{"formula": "C6H26As2Mn3N8S6", "sg": "P-1", "xc": "r2SCAN+rVV10", "nearest neighbours (N–H) [Å]": 1.02, "nearest neighbours (C–H) [Å]": 1.09, "nearest neighbours (Mn–N) [Å]": 2.22, "nearest neighbours (As–S) [Å]": 2.25}
{"formula": "cobalt indium sulfide (Co4InS8)", "sg": "F-43m, #216", "xc": "r2SCAN", "nearest neighbours (Co–S) [Å]": 2.23, "nearest neighbours (In–S) [Å]": 2.42}
{"formula": "ErSeI", "sg": "Pmmn, #59", "case": "under biaxial strain of +1% in the (001) plane", "xc": "HSE06+D3(BJ)", "remark": "not the ground state", "magnetic moment [μB per atom]": 1.00}
{"formula": "Nb6RhPd intermetallic", "sg": "Pm-3, #200", "case": "(111) facet", "xc": "r2SCAN", "surface energy [J/m²]": 2.55}
{"formula": "Ba2AmSbO6", "sg": "R-3, #148", "xc": "r2SCAN", "other spins edge below the valence band top [eV]": 2.50, "other spins edge above the conduction band bottom [eV]": 1.86}
{"formula": "La2N2Se", "sg": "C2/c, #15", "case": "mobile holes (h⁺)", "xc": "HSE06+SOC", "Seebeck coefficient at 900 K (doping 1e+18 per cm³) [μV/K]": 708, "Seebeck coefficient at 900 K (doping 1e+19 per cm³) [μV/K]": 519, "Seebeck coefficient at 900 K (doping 1e+20 per cm³) [μV/K]": 322, "Seebeck coefficient at 900 K (doping 1e+21 per cm³) [μV/K]": 137}
{"formula": "calcium oxide (CaO)", "case": "+0.8% strain applied along the [110] axis", "xc": "rigid-ion Morse (force field)", "volume [Å³ per atom]": 13.6, "observed": "unstrained CaO (Fm-3m): volume 13.97 Å³/atom (293 K, diffraction)"}
{"formula": "Ba2Be2UO6", "sg": "R-3m", "xc": "r2SCAN+U", "sizes of spin moments (with spin-orbit coupling, U) [μB]": 1.59, "net spin moment (with spin-orbit coupling) [μB per formula unit]": 1.92}
{"formula": "zircon-type ScAsO4", "case": "silicon-for-arsenic substitution (Si_{As})", "xc": "r2SCAN with HSE06 band edges", "remark": "further charges may be stable", "unpaired electrons (charge 0)": 1, "unpaired electrons (charge -1)": 0.00}
{"formula": "cesium lithium scandium chloride (Cs2LiScCl6)", "sg": "P-3m1, #164", "xc": "PBEsol", "electron effective mass [electron masses]": 2.76}
{"formula": "cesium cobalt chloride (Cs3CoCl7)", "sg": "P21/c, #14", "xc": "r2SCAN+U+rVV10", "effective density of valence states at 300 K [per cm³]": 1.2e+20, "distance to the next valence band of its spin [eV]": 0.00, "distance to the valence top of the other spin [eV]": 0.11}
{"formula": "cesium palladium oxide (Cs2PdO2)", "sg": "Immm, #71", "xc": "PBEsol+DMFT", "largest lasting moment of a d shell in the paramagnet [μB]": 0.000, "largest instantaneous moment of a d shell [μB]": 0.845}
{"formula": "Li2B3O4N", "sg": "Cmc21, #36", "xc": "r2SCANh", "calculated least direct gap [eV]": 8.18, "density [g/cm³]": 3.11, "energy above competing phases [meV/atom]": 83}
{"formula": "rubidium cadmium manganese bromide (RbCdMnBr5)", "sg": "C2/c, #15", "xc": "HSE06", "calculated least direct gap [eV]": 3.79}
{"formula": "yttrium iron boride (YFe2B2)", "sg": "P-1, #2", "xc": "r2SCAN", "states at the Fermi level [per eV per atom]": 0.49}
{"formula": "TaMoN", "sg": "P4/nmm", "xc": "r2SCAN", "shear modulus [GPa]": 183, "Young's modulus [GPa]": 462, "Poisson ratio": 0.26, "density [g/cm³]": 13.1, "hydrostatic bulk modulus [GPa]": 323, "universal anisotropy index": 0.20}
{"formula": "SbSeCl", "sg": "P63mc, #186", "case": "ultrathin sheet, 2 monolayers", "xc": "rVV10", "cleavage energy [J/m²]": 0.38}
{"formula": "strontium gallium arsenide (Sr3Ga2As4)", "sg": "C2/c, #15", "case": "carriers: electrons", "xc": "a thermal average over PBEsol's bands (fitted to HSE06's)", "electrons' conductivity mass on HSE06's bands [mₑ]": 0.383}
{"formula": "WP2", "sg": "C2/m", "case": "+1.5% uniaxial strain along [100]", "xc": "HSE06", "calculated band gap [eV]": 0.00, "observed": "unstrained WP2 (Cmc21): band gap 0 eV (a metal, no gap)"}
{"formula": "In2Se2S", "sg": "I41md, #109", "xc": "r2SCAN+rVV10", "electron effective mass [electron masses]": 0.26}
{"formula": "praseodymium scandium germanide (PrScGe)", "sg": "I4/mmm, #139", "xc": "r2SCAN", "remark": "4f moments left out", "log moment slope with log volume": 0.10, "hydrostatic bulk modulus [GPa]": 69.4}
{"formula": "BiB2O4F", "sg": "P32, #145", "case": "indium-for-boron substitution (In_{B}) (next to 1 F and 3 O), 1 in every 6 substituted", "xc": "HSE06", "substitution energy [eV]": 3.71}
{"formula": "rhenium phosphide (ReP3)", "sg": "Pnma, #62", "xc": "r2SCAN+SOC", "remark": "The undoped crystal's own electrons and holes change the coefficient by 10 μV/K or more up to 10¹⁸ per cm³ at 300 K, up to 10²⁰ at 600 K and up to 10²⁰ at 900 K, and the second set's often at heavier doping and lower temperature too. Those values, of which some even have their sign reversed, hang on the gap, and on giving electrons and holes the same relaxation time. r2SCAN usually makes a gap too narrow", "undoped Seebeck coefficient with scattering by density of states (300 K) [μV/K]": 162, "undoped Seebeck coefficient with scattering by density of states (600 K) [μV/K]": 82, "undoped Seebeck coefficient with scattering by density of states (900 K) [μV/K]": 51}
{"formula": "BiCrO4F", "sg": "C2/m", "xc": "r2SCAN", "mean on site force constant (Bi) [N/m]": 167, "mean on site force constant (Cr) [N/m]": 983, "mean on site force constant (O) [N/m]": 246, "mean on site force constant (F) [N/m]": 86}